Simulation summary

Q: What does r2SCAN give for rhombohedral Ba2MgAu6Al (R-3m)?
A: The computed band gap with spin-orbit coupling is 0.00 eV.

Q: What does r2SCAN give for orthorhombic CsNpTaO6 (Imma)?
A: The energy above hull is 0.0 meV/atom, the cohesive energy is 6.32 eV/atom, the density is 6.94 g/cm³ and the formation energy with spin-orbit coupling is -3.010 eV/atom.

Q: What does r²SCAN+rVV10 give for orthorhombic Hg3CdTe4 (Pmn2_1) (300 K)?
A: The median free path (heat carriers) is 5.4 nm, the median speed (heat carriers) is 1.1 km/s and the median lifetime (heat carriers) is 4.1 ps.

Task: estimate the GAM result for ZnSe (+3% [111] uniaxial strain).
Answer: energy relative to the unstrained cell 5.246 meV/atom and uniaxial stress, positive in tension 2.349 GPa

Q: What does r2SCAN give for monoclinic Na2Ag(CO3)2 (P2_1/c)?
A: The net moment is 0.00 μB per atom.

Q: What does r2SCAN give for tetragonal Nb3Rh2Pd (P4/mmm)?
A: The width of hyperbolic range is 0.00 eV and the mean interband ε2 from 800 to 2500 nm is 42.

Q: What does r2SCAN give for tetragonal Ni7InP2 (I4/mmm)?
A: The bulk modulus is 190 GPa.

Q: What does r²SCAN+rVV10 with HSE06 band edges give for a sulfur vacancy (V_{S}) in tetradymite (Bi2Te2S) (remark: further charges may be stable)?
A: The transition level above valence band (+2/+1) is 0.66 eV, the transition level below conduction band (+2/+1) is 0.12 eV, the transition level above valence band (+1/0) is 0.67 eV and the transition level below conduction band (+1/0) is 0.11 eV.

Q: What does r2SCAN give for orthorhombic Ti2Ni2Sn (Cmmm)?
A: The mean Bader charge (Ti) is 1.36 e, the mean Bader charge (Ni) is -1.05 e and the mean Bader charge (Sn) is -0.63 e.

Task: estimate the r2SCAN result for rhombohedral Sc4Pd2CuGa (R-3m).
Answer: computed band gap 0.00 eV

Q: What does r2SCAN give for hexagonal Hf3Al3C5 (P6_3/mmc)?
A: The percent change of axes for 1 percent of volume (a) is 0.30 and the percent change of axes for 1 percent of volume (c) is 0.39.

Q: What does r²SCAN with HSE06 band edges give for substitutional nitrogen on the selenium site (N_{Se}) in monoclinic Zn3SeS2 (Cc) (in the growth environment that most promotes this defect)?
A: The formation energy with Fermi level in mid gap is 1.65 eV.

Q: What does a learned potential, on a structure that the potential relaxed and DFT didn't give for hexagonal LaSn3 (P6_3/mmc)?
A: The volume by a learned potential, on a structure that it relaxed and DFT didn't is 26.91 Å³ per atom, the formation energy by a learned potential, on a structure that it relaxed and DFT didn't is -0.575 eV per atom and the energy above rivals by a learned potential, on a structure that it relaxed and DFT didn't is 55 meV per atom.
As measured, LaSn3 (AuCu3 type, Pm-3m) has a formation enthalpy of -60.25 kcal/mol, or -0.6532 eV/atom (298 K, DTA). As measured, LaSn3 (Pm-3m) has a volume of 27.34 Å³/atom (diffraction).

Q: What does r²SCAN+rVV10 give for Rb2(HTe)(SeH) (Pm)?
A: The energy of formation is -0.72 eV per atom.

Task: estimate the PBEsol result for CaLa2Zn (P4mm).
Answer: lowest optical phonon at the zone centre (negative if imaginary) 62.40 cm⁻¹, resistivity from phonons at 300 K (in the basal plane) 78.30 μΩ cm, resistivity from phonons at 300 K (along c) 94.93 μΩ cm, electron-phonon coupling constant λ 0.960 and electrons' mean free path at 300 K 1.966 nm

Task: estimate the r2SCAN result for monoclinic MnCu5 (C2/m).
Answer: states at the Fermi level per eV per atom of its element (Mn 3d) 0.51 and states at the Fermi level per eV per atom of its element (Cu 3d) 0.093